ordered Si0.5Ge0.5 (space group Pmna, no. 53), -3% biaxial strain in the (001) plane by HSE06 -> calculated lowest direct band-gap energy E_dir 1.278 eV
NbYO4 (space group P21, no. 4), at 6 GPa by PBE -> calculated lowest direct band-gap energy E_dir 2.649 eV; vs experiment: NbYO4 (monoclinic fergusonite, C2/c) at ambient pressure: band gap = 4.56 eV (powder, 300 K, diffuse reflectance)
periclase (MgO), -0.8% uniaxial strain along [001] by PBE+D3 -> calculated lowest direct band-gap energy E_dir 4.817 eV; vs experiment: unstrained MgO (rock-salt, Fm-3m): band gap = 7.8 eV (approximate)
CdScS2Cl (space group P2/m) by HSE06 -> calculated lowest direct band-gap energy E_dir 2.027 eV
cubic perovskite CdCsF3 (space group Pm-3m, no. 221) by GW (G0W0@PBE) -> calculated lowest direct band-gap energy E_dir 7.415 eV
B3 AlP, +1% uniaxial strain along [111] by PBE -> calculated lowest direct band-gap energy E_dir 3.166 eV; vs experiment: unstrained AlP (zincblende, F-43m): smallest direct gap = 3.62 eV (298 K)
ordered Si0.25Ge0.75O2 (space group C2, no. 5), -2% uniaxial strain along [010] by HSE06 -> calculated lowest direct band-gap energy E_dir 5.803 eV
ordered In0.5Al0.5N (space group P3m1, no. 156) by PBE0 -> calculated lowest direct band-gap energy E_dir 2.784 eV; vs experiment: In0.5Al0.5N (alloy, wurtzite, P63mc): optical gap = 2.56 eV (film, sputtered on sapphire, degenerate n-type 10^20-10^21 cm-3, Burstein-Moss shifted)
Sn2SbNbO6 (space group Pmm2, no. 25) by rev-vdW-DF2 -> calculated lowest direct band-gap energy E_dir 1.222 eV
ZnCdMgS3 (space group P3m1, no. 156) by PBE -> calculated lowest direct band-gap energy E_dir 1.821 eV
8H-SiC, started as P63mc (form 1) by PBEsol -> calculated lowest direct band-gap energy E_dir 2.757 eV; vs experiment: SiC (cubic, F-43m): smallest direct gap = 6.0 eV (300 K)
LiBC (space group P63/mmc), -0.5% uniaxial strain along [1-100] by PBEsol -> calculated lowest direct band-gap energy E_dir 1.357 eV
Hf2N2IBr, 2D sheet by HSE06@PBE -> calculated lowest direct band-gap energy E_dir 3.204 eV
cubic GaN by HSE06 -> calculated lowest direct band-gap energy E_dir 2.763 eV; vs experiment: band gap = 3.3 eV (zincblende, 0 K)
PtS (space group P42/mmc), +3% uniaxial strain along [001], other dimensions held by GW (G0W0@PBE) (remark: doubtful: the gap is so narrow that the bands may be crossed or inverted) -> calculated lowest direct band-gap energy E_dir 0.940 eV; vs experiment: unstrained PtS (tetragonal, B17, P42/mmc): optical gap = 0.8 eV (polycrystal)
Al2GaPAs2 (space group Imm2, no. 44), (010)-oriented surface, 18.0 Å film by HSE06@PBE -> calculated lowest direct band-gap energy E_dir 2.298 eV
matlockite-type SrFI by rev-vdW-DF2 -> calculated lowest direct band-gap energy E_dir 4.244 eV
Al2S3 (space group Cc, no. 9), on the lattice of Ga2S3 by HSE06@PBE -> calculated lowest direct band-gap energy E_dir 4.022 eV; vs experiment: unstrained Al2S3 (α, P61): band gap = 4.1 eV (300 K)
SnMgO2 (space group R3m, no. 160) by revTPSS (remark: doubtful: the gap is so narrow that the bands may be crossed or inverted) -> calculated lowest direct band-gap energy E_dir 0.427 eV
cubic BAs, at 16 GPa by GW (G0W0@PBE) -> calculated lowest direct band-gap energy E_dir 4.264 eV; vs experiment: BAs (F-43m) at ambient pressure: smallest direct gap = 4.12 eV (298 K, ellipsometry)
wurtzite ZnS by GW (G0W0@PBE) -> calculated lowest direct band-gap energy E_dir 3.221 eV; vs experiment: band gap = 3.91 eV (2H, 2 K, gap at Gamma)
BiSbSe2Te, sheet, two layers, parallel, Se over Te by LDA -> calculated lowest direct band-gap energy E_dir 0.524 eV
cubic ZnTe by PBE -> calculated lowest direct band-gap energy E_dir 1.091 eV; vs experiment: band gap = 2.2 eV (sphalerite)
3R-InAgO2 by r2SCAN -> calculated lowest direct band-gap energy E_dir 1.563 eV; vs experiment: smallest direct gap = 3.0 eV (3-layer polytype, powder, diffuse reflectance)